Simulation summary

Calculations on CuBa2O2Br [R-3m] with r²SCAN+rVV10 (remark: without LO-TO splitting) yield an ω_max(Γ) of 650 cm⁻¹. With DFT-r2SCAN, we obtain for Y2Mg2Cu intermetallic [Ibam] a zz component of the Cu electric-field-gradient tensor in its principal axis system of 2.75 ×10²¹ V/m², a quadrupole asymmetry parameter for copper of 0.31, a Cu quadrupolar coupling magnitude of 14.6 MHz and a highest-frequency Cu NQR line of 7.43 MHz. Calculations on Au2AgCuMg2Sc2 [P-4m2] with DFT-r2SCAN yield an ε_1 at 633 nm of -5.4 and an imaginary dielectric function ε_2(633 nm) of 6.6. With DFT-PBEsol, we obtain for GaBiO2S [P4mm] (remark: without LO-TO splitting) an ω_max(Γ) of 510 cm⁻¹. Calculations on BaPtZn2Ga intermetallic [I4mm] with DFT-PBEsol yield a ρ × λ parallel to the c axis of 22.75 10⁻¹⁶ Ω m². With DFT-r2SCAN, we obtain for the (010) surface of IrF4 [Fdd2] (14.3 Å film) a maximum site-projected spin moment of 1.422 Bohr magnetons. Calculations on Na2Au2Si (sodium gold silicide) [C2/c] with DFT-r2SCAN yield a mean Bader charge on sodium atoms of 0.82 e, a mean Bader charge on gold atoms of -0.98 e and a mean Bader charge on silicon atoms of 0.33 e. Calculations on BaUO3 (barium uranium oxide) [Pnma] with r²SCAN+rVV10 (remark: the magnetic order is undecided) yield a highest magnetic moment on any atom of 1.62 Bohr magnetons and a volume magnetization μ_0M of 0.27 T. Calculations on TaSe4 [P4/mcc] with PET-OMAD-S (machine-learned potential) yield an elastic stiffness constant C44 of 23.83 GPa, a ν_H of 0.193, an isotropic aggregate V_P of 3.424 km/s, a polycrystalline transverse sound velocity of 2.111 km/s and a θ_D^el of 247.4 K. Calculations on Ti3Pd4Sb4 (titanium palladium antimonide) [I-42m] with DFT-r2SCAN yield a Pugh's ratio B/G of 2.91, a longitudinal speed of sound of 4.75 km/s, a shear sound velocity of 2.31 km/s, an average sound velocity of 2.59 km/s, a Debye characteristic temperature of 279 K and a minimum phonon thermal conductivity of 0.68 W/(m K). With DFT-r2SCAN, we obtain for Pd2Pt9Sb (palladium platinum antimonide) [P4/mmm] a compression modulus of 234 GPa. With r²SCAN+rVV10, we obtain for Y6MnTe2 (yttrium manganese telluride) [P-62m] a g(E_F) of 0.54 per eV per atom. Calculations on CoIn2SnO6 (cobalt indium tin oxide) [R3] with r²SCAN+U yield an rms vibrational amplitude of cobalt in the c direction at 298 K of 0.081 Å, a Co RMS displacement ⊥ c at 298 K of 0.068 Å, an rms vibrational amplitude of indium in the c direction at 298 K of 0.070 Å, an In RMS displacement ⊥ c at 298 K of 0.062 Å, an rms vibrational amplitude of tin in the c direction at 298 K of 0.063 Å and a Sn RMS displacement ⊥ c at 298 K of 0.058 Å. Calculations on Ba2SrCu2 [P4/mbm] with DFT-r2SCAN yield a NN Cu–Cu separation of 2.49 Å, a first-neighbor distance r(Ba–Cu) of 3.39 Å and a first-neighbor distance r(Sr–Cu) of 3.53 Å. With DFT-r2SCAN, we obtain for Rb3MgHg2F9 (rubidium magnesium mercury fluoride) [P-3m1] a mean Bader charge on rubidium atoms of 0.91 e, a mean Bader charge on magnesium atoms of 1.79 e, a mean Bader charge on mercury atoms of 1.32 e and a mean Bader charge on fluorine atoms of -0.80 e. With r²SCAN, against HSE06's band edges, we obtain for a W atom occupying a Zr lattice site in ZrO2 (zirconium oxide) [Pca21] a donor CTL below the CB minimum of 2.09 eV, an acceptor level position above E_v of 4.66 eV and a deepest defect level measured from the nearest band edge of 2.37 eV. Calculations on La2SiTe [R-3m] with r²SCAN+rVV10 yield a DOS at the Fermi level (SOC included) of 0.11 per eV per atom. With r²SCAN+rVV10 shifted to the HSE06 gap, we obtain for Sr3O2I2 [C2/m] a long-wavelength refractive index of 1.91, an optical dielectric constant of 3.63, a refractive index at a wavelength of 589 nm of 1.95, an optical anisotropy Δn in the long-wavelength limit of 0.074, a double refraction for 589 nm light of 0.084 and an Abbe number of 28. With DFT (LDA), we obtain for WPBi [I4/mmm] (remark: doubtful: it includes the strain energy of another functional's geometry) an E_form of -0.07 eV per atom. Calculations on V3S2 (vanadium sulfide) [I4/mmm] (at p = 1.5 GPa) with PBEsol+DMFT yield a theoretical band gap E_g of 0.00 eV. With DFT-r2SCAN, we obtain for Y2Rh3Zn intermetallic [R-3m] a modulus of rigidity (G) of 45.9 GPa, a Young modulus of 124 GPa, a ν of 0.35, a mass density of 8.68 g/cm^3, a bulk modulus of 139 GPa and a universal anisotropic index of 1.1. With DFT (LDA), we obtain for MgRh2Al intermetallic [Fm-3m] a theoretical band gap E_g of 0.00 eV. Calculations on Pt5Ag3 [C2/m] with DFT-r2SCAN yield a reflectance at 450 nm of 61 %, a reflectance at 550 nm of 66 %, a reflectance at 633 nm of 70 % and a reflectance at 650 nm of 71 %. With r²SCAN with HSE06 band edges, we obtain for F on O's site in CaGa2O4 [P21/c] (site 4e at 0.03 0.53 0.82, in the growth that favours it most) a defect formation energy E^f for a mid-gap Fermi level of 0.06 eV. With DFT-r2SCAN, we obtain for Ga2MnSe2S2 [P1] a vib. free energy (50 K) of 35 meV/atom, a vib. free energy (100 K) of 31 meV/atom, a vib. free energy (200 K) of 12 meV/atom, a vib. free energy (298 K) of -17 meV/atom, a vib. free energy (600 K) of -147 meV/atom and a vib. free energy (1000 K) of -378 meV/atom. Calculations on D0a Ni3Mo (for T = 600 K) with DFT-r2SCAN yield a third-order anharmonic force in classically sampled thermal configurations as a percent of the harmonic force of 20, a percent 4-phonon contribution to τ⁻¹ of heat-carrying phonons of 18 and a coherences' conductivity κ_C as a percentage of total lattice thermal conductivity of 5. With rVV10, we obtain for C6N6Se3 [P21/m] a volume of 16.1 Å^3/atom. Measurements on C6N6Se3 (Pbca) find a volume of 18.94 Å³/atom (200 K, diffraction). With DFT-PBEsol, we obtain for NiCdC2O6 [R-3] (remark: doubtful) an average electron effective mass of 7.19 m0. Calculations on VPd3Au2 intermetallic [Cmmm] with DFT-r2SCAN yield a logarithmic volume derivative of the magnetic moment of 1.19 and a bulk modulus of 168 GPa. With DD-r²SCANH, we obtain for MgSc2O4 [Fd-3m] a DD-r2SCANH minimum direct gap minus fundamental gap of 0.00 eV. Calculations on P on S's site in Tl4SiS4 [Cc] (site 4a at 0.47 0.06 0.62, in the growth that favours it most) with r²SCAN+rVV10 with HSE06 band edges yield a defect formation energy E^f for a mid-gap Fermi level of 0.60 eV. With PET-OMAD-S (machine-learned potential), we obtain for LaPdGaZn intermetallic [R3m] a compression modulus of 70 GPa.